formula; space group; system; lab value; functional; remark; result
Ga₂CrSbO₈; Cmmm, No. 65; -; -; GW (G0W0 from r2SCAN); -; "quasiparticle renormalization factor Z at the VBM 0.69; quasiparticle weight at the conduction band minimum 0.67"
Mg3Pt2In; Cmmm; -; -; r2SCAN; -; "interband ε2 at 3 eV 9.5; interband ε2 at 5 eV 5.6"
SrS₂O₇; P-1, No. 2; -; -; r2SCAN; -; average electron effective mass 0.64 m₀
InAlN2; R-3m; at 3 GPa; -; PET-OMat-S (machine-learned potential); -; cell volume per atom 11 Å³/atom
EuZn₂As₂; P-3m1, No. 164; -; -; r2SCAN; -; "elastic tensor component C11 126 GPa; elastic tensor component C12 33.6 GPa; elastic tensor component C13 36.2 GPa; elastic tensor component C33 105 GPa; elastic tensor component C44 32.9 GPa; elastic tensor component C14 8.9 GPa"
Ba₄Bi₂O; I4mm, No. 107; La_Ba, 4b site (0, 0.5, 0.16); -; r2SCAN+rVV10 with HSE06 band edges; further charges may be stable; charge-state transition level (+1/0) under the CBM 0.01 eV
C₆H₁₂BNO₆; C222₁, No. 20; -; volume = 9.17 Å³/atom (293 K, diffraction); r2SCAN+rVV10; -; cell volume per atom 9 Å³/atom
Mo₂GeCAs; R3m, No. 160; -; -; r2SCAN; -; total magnetic moment per atom 0.0 μB per atom